Calculated properties

- stannite BeCu₂SnS₄: GGA-PBEsol average volume per atom 17.9 Å³ per atom
- TaPbSe₂ in P6₃/mmc: GGA-PBEsol average volume per atom 23.7 Å³ per atom; vs measured: TaPbSe2 (P-6m2): volume 23.96 Å³/atom (diffraction)
- ScOCl in Pmmn: HSE06+D3(BJ) average volume per atom 18.0 Å³ per atom
- TlMoF₄ in C2/c: r2SCAN+U average volume per atom 16.5 Å³ per atom
- LuZn₃InO₆ in R3m: r2SCAN meta-GGA average volume per atom 13.0 Å³ per atom
- Ag3InAl in P21/c: r2SCAN meta-GGA average volume per atom 18.0 Å³ per atom
- MoGeSi in P4/mmm: LAK average volume per atom 14.5 Å³ per atom
- LuCuO₃ in Pnma: r2SCAN+U average volume per atom 10.9 Å³ per atom
- Hf₂S in P6₃/mmc, +1.2% uniaxial deformation along [11-20]: GGA-PBEsol average volume per atom 19.0 Å³ per atom
- Y₂RhSi in Amm2: MACE-MPA-0 (machine-learned potential) average volume per atom 22.2 Å³ per atom
- GeP2 in Pa-3: r2SCAN meta-GGA average volume per atom 17.6 Å³ per atom
- La2Cr4SiGe3C2 in I4mm: MACE-MPA-0 (machine-learned potential) average volume per atom 15.3 Å³ per atom
- Magnéli phase V₅O₉ in P-1: HSE06 hybrid DFT average volume per atom 10.1 Å³ per atom; vs measured: volume 10.00 Å³/atom (diffraction)
- Na2BaGeTe4 in I-42m: HSE06 hybrid DFT average volume per atom 33.0 Å³ per atom
- TaW₂Se₄S₂ in R3m: r2SCAN+rVV10 average volume per atom 20.2 Å³ per atom
- Be4ZrTi in Immm: HISS average volume per atom 12.3 Å³ per atom
- Ba₃Ir₄Ge₄ in I-43m: r2SCAN meta-GGA average volume per atom 22.1 Å³ per atom
- Ba₅RhAg₂ in C2/c: r2SCAN meta-GGA average volume per atom 41.2 Å³ per atom
- CuIn₄AlTe₈ in P-42m: r2SCAN meta-GGA average volume per atom 34.4 Å³ per atom
- Cs₂AmS₃ in C2/m: r2SCAN+rVV10 average volume per atom 32.4 Å³ per atom
- Mg₂Ga₄SnGeN₈ in Amm2: r2SCAN meta-GGA average volume per atom 12.2 Å³ per atom
- La2O2(CN2) in P63/mmc: r2SCAN meta-GGA average volume per atom 16.6 Å³ per atom
- Y2FeZnC in P4/mmm, +3.6% uniaxial strain along [110]: vdW-DF3-opt1 average volume per atom 17.6 Å³ per atom
- NdSb₂O₄I in P4/mmm: SevenNet-0 (machine-learned potential) average volume per atom 18.4 Å³ per atom